Compound, Space group, Case, experimental value, Functional, Remark, Result
C9H11FN2O5, P21, -, -, r2SCAN+rVV10, -, electron density of states mass 6.2 m_e; effective density of conduction states at 300 K 3.9e+20 per cm³; distance to the next conduction band 0.18 eV; hole mass 14 m_e; hole density of states mass 12 m_e; effective density of valence states at 300 K 1e+21 per cm³
Zn2Ti2SnO7, No. 63, 119Sn Mössbauer resonance, -, r2SCAN, -, isomer shift against CaSnO3 or SnO2 (Sn) 3.59 mm/s; quadrupole splitting (Sn) 1.27 mm/s; field gradient Vzz (Sn) -14.8 ×10²¹ V/m²; field gradient's asymmetry (Sn) 0.41
Cu3Co3Te2O12, No. 199, -, -, r2SCAN+U, -, net magnetic moment 0.15 μB/atom
ScBe3As3, No. 148, -, -, r2SCAN, -, mean Bader charge (Sc) 1.69 e; mean Bader charge (Be) 1.58 e; mean Bader charge (As) -2.14 e
SrSn3S4, No. 6, -, -, r2SCAN+rVV10, -, mean electron effective mass 0.33 m_e
BaLa2H8, No. 71, -, -, r2SCAN, -, "electrons per atom (filled shells, Ba 5p) 6.0; band centre from the valence band top (filled shells, Ba 5p) -12.00 eV; electrons per atom (filled shells, La 5d) 1.9; band centre from the valence band top (filled shells, La 5d) -2.51 eV; electrons per atom (filled shells, La 4f) 0.2; band centre from the valence band top (filled shells, La 4f) -1.51 eV"
ZnSeO4·H2O, C2/c, -, -, r2SCAN, -, r2SCAN gap without the coupling 3.68 eV
CaHg2Cl6, No. 162, -, -, r2SCAN, -, formation energy -1.40 eV/atom
La4PTeSe2, No. 10, -, -, r2SCAN+rVV10, -, states at Fermi level with spin-orbit coupling 0.46 per eV per atom
MgSb2F12, C2, -, -, r2SCAN, signs depend on the cell's orientation, second-harmonic coefficient (d22) 0.02 pm/V; second-harmonic coefficient (d16) -0.01 pm/V; second-harmonic coefficient (d23) 0.01 pm/V; second-harmonic coefficient (d14) 0.00 pm/V
K3Nd2YSe6, C2/m, -, -, r2SCAN+rVV10, -, distance to the next valence band 0.00 eV
Sc2Sn3N4, No. 164, -, -, HSE06, -, calculated band gap 0.00 eV
Rb2ZnSnTe4, No. 121, on the lattice of Rb2CdSnTe4, -, r2SCAN, -, calculated band gap 1.07 eV
K4Ti3S14, C2/c, -, -, r2SCAN, -, distance to the next valence band 0.13 eV
LaCrSe3, No. 62, at 300 K, -, r2SCAN, -, lattice thermal conductivity within one 100 nm grain (a) 1.8 W/(m K); lattice thermal conductivity within one 100 nm grain (b) 3.6 W/(m K); lattice thermal conductivity within one 100 nm grain (c) 1.6 W/(m K)
Bi2Se3, No. 12, -, -, r2SCAN + SOC, "The undoped crystal's own electrons and holes change the coefficient by 10 μV/K or more up to 10¹⁹ per cm³ at 600 K and up to 10²⁰ at 900 K, and the second set's often at heavier doping and lower temperature too. Those values, of which some even have their sign reversed, hang on the gap, and on giving electrons and holes the same relaxation time. r2SCAN usually makes a gap too narrow. HSE06 gives these bands a gap of 0.57 eV", "undoped conductivity over relaxation time (third, 300 K) 0.00079 ×10¹⁸ per Ω m s; undoped conductivity over relaxation time (third, 600 K) 0.091 ×10¹⁸ per Ω m s; undoped conductivity over relaxation time (third, 900 K) 0.56 ×10¹⁸ per Ω m s"
grossular (Ca3Al2Si3O12), -, Li atom occupying a Ca lattice site (Li_Ca), -, HSE06, further charges may be stable, transition level above valence band (0/-1) 0.97 eV; transition level below conduction band (0/-1) 6.10 eV
SrIrO3, No. 74, -, -, PET-OMat-S (machine-learned potential), without LO-TO splitting, highest zone-center phonon frequency 619 cm-1
Co2PdSn4Se12, No. 12, -, -, r2SCAN+rVV10, -, field gradient Vzz (Co) 9.17 ×10²¹ V/m²; field gradient's asymmetry (Co) 0.26; quadrupole coupling size (Co) 93.2 MHz; highest NQR line (Co) 19.8 MHz
WCrMn, Imma, -, -, r2SCAN, -, states at the Fermi level 0.98 per eV per atom
La3AlSi2, No. 62, -, -, r2SCAN, -, states at the Fermi level per eV per atom of its element (La 5d) 0.79; states at the Fermi level per eV per atom of its element (La 4f) 0.061; states at the Fermi level per eV per atom of its element (Al 3p) 0.16; states at the Fermi level per eV per atom of its element (Si 3p) 0.18
CoPt6Zn, P4/mmm, -, -, r2SCAN + SOC, -, magnetic anisotropy constant 3.29 MJ/m³; magnetic anisotropy energy 2.4 meV per magnetic atom; magnetic anisotropy field 27 T; magnetic hardness parameter 6.62; bound on the energy product 19 kJ/m³; spin magnetisation 0.31 T
beta-NaFeO2-type LiGaSe2, -, -, -, r2SCAN+rVV10, -, bulk modulus 41 GPa
YSbS, I4/mmm, -, -, r2SCAN, -, interband ε2 (3 eV) 8.2; interband ε2 (5 eV) 9.4
Rb3La3PuO8, No. 166, -, -, r2SCAN+U, -, other spins edge below the valence band top 1.22 eV; other spins edge above the conduction band bottom 1.05 eV
Cs3OCl, P63/mmc, -, Cs3OCl (Pnma): volume = 34.30 Å³/atom (diffraction), r2SCAN, -, volume 36.3 Å³/atom
Sc2MgCu3, No. 164, -, -, r2SCAN, -, formation energy -0.22 eV/atom
LaRhPdSbAs, -, "(100)-oriented film, about 9 Å thick (on the ordered crystal's own axes), with Ir for the outermost Rh", -, PBEsol, -, density of states within about 0.2 eV of the Fermi level 0.593 states/eV per atom
Ba2CaWO6, No. 148, -, -, r2SCAN, -, hole mass (in the ab plane) 3.1 m_e; hole mass (along c) 3.3 m_e
Sr3MgSi2O8, No. 15, -, -, a fit to the RPA's screening (on r2SCAN's bands), -, inverse range of the screening 1.43 Å⁻¹
2H-CuScO2, -, "Cu-on-Sc antisite defect (Cu_Sc), in the growth that favours it most", -, r2SCAN with HSE06 band edges, -, formation energy with Fermi level at valence band top (charge -1) 1.88 eV; formation energy with Fermi level at valence band top (charge -2) 4.13 eV; formation energy with Fermi level at valence band top (charge -4) 10.44 eV
Hf2CoSb, No. 11, -, -, LDA, doubtful: it includes the strain energy of another functional's geometry, formation energy -0.54 eV/atom